Calculations on O6 Sn2 Zr1 in P2₁/c with r²SCAN+rVV10 yield a density of 6.59 g/cm³ and an energy above competing phases of 24 meV/atom. With r²SCAN+rVV10, we obtain for In(TeO3)Br in Pnma a density of 5.72 g/cm³, an energy above competing phases of 79 meV/atom and a cohesive energy of 3.81 eV/atom. Calculations on Ba2 N6 O6 Sr2 W3 Zr1 in Cc with r²SCAN+rVV10 yield a density of 7.59 g/cm³, an energy above competing phases of 77 meV/atom and a cohesive energy of 6.36 eV/atom. With DFT-r2SCAN, we obtain for Ba2 Se5 Zn3 in Cm a density of 5.33 g/cm³, an energy above competing phases of 76 meV/atom and a cohesive energy of 3.51 eV/atom. Calculations on Al2 Sn1 Ti5 in Fmmm with DFT-r2SCAN yield a density of 4.90 g/cm³, an energy above competing phases of 24 meV/atom, a cohesive energy of 4.60 eV/atom and a states at Fermi level of 0.78 per eV per atom. Calculations on Be8 Cd7 O16 Sn1 in I4̄ (no spin) with r²SCANh yield a density of 6.14 g/cm³. With r²SCAN+rVV10, we obtain for Ga1 Na1 P2 Sn1 in P6₃mc a density of 4.01 g/cm³, an energy above competing phases of 13 meV/atom and a cohesive energy of 3.37 eV/atom. With r²SCAN+U, we obtain for MnFeSc2O6 in Ibca a density of 4.37 g/cm³ and an energy above competing phases of 47 meV/atom. Calculations on Hf4 N1 Zr3 in P6₃/m with DFT-r2SCAN yield a density of 10.32 g/cm³, an energy above competing phases of 31 meV/atom, a cohesive energy of 6.42 eV/atom and a states at Fermi level of 0.52 per eV per atom. With DFT-r2SCAN, we obtain for Ba3 Cd2 Sb4 in C2/m a density of 5.840 g/cm³, a mean distance to the nearest neighbour of 3.113 Å, a lattice constant a of 18.09 Å, a lattice constant b of 4.902 Å, a lattice constant c of 7.789 Å and a β of the conventional cell of 112.2 °. Experimentally, it has a = 17.835, b = 4.867, c = 7.684 Å (120 K, X-ray diffraction, on the paper's own axes). Calculations on Pd1 Rb4 in Pmmn with r²SCAN+rVV10 yield a density of 2.24 g/cm³, an energy above competing phases of 70 meV/atom, a cohesive energy of 1.48 eV/atom and a states at Fermi level of 0.59 per eV per atom. With DFT-r2SCAN, we obtain for Ti5CoSn3 in P63/mcm a density of 6.83 g/cm³. With r²SCAN+rVV10, we obtain for amorphous Si78Ge22 oxide (remark: a learned potential made the glass) a density of 2.555 g/cm³, a Young's modulus of 62.441 GPa, a mean coordination of the cations of 4.005, a mean bond length of 1.648 Å and a formation energy of -2.694 eV/atom. With DFT-r2SCAN, we obtain for A15 V₃Pt in Pm3̄n (+1.6% biaxial strain in the (001) plane) a density of 10.33 g/cm³, a mean distance to the nearest neighbour of 2.463 Å, a shortest distance from V to its first shell of neighbours of 2.368 Å, a longest distance from V to its first shell of neighbours of 2.968 Å and a strain normal to the (001) plane of -0.983 %. With r²SCAN+U, we obtain for Cs1 Fe1 O2 in C2/c a density of 4.33 g/cm³ and an energy above competing phases of 132 meV/atom. Calculations on Ge₀.₃₆As₀.₂₆Se₀.₃₈ glass with r²SCAN+rVV10 (remark: a learned potential made the glass) yield a density of 4.697 g/cm³, a Young's modulus of 32.245 GPa, a mean coordination of 2.990, a mean bond length of 2.450 Å and a formation energy of -0.062 eV/atom.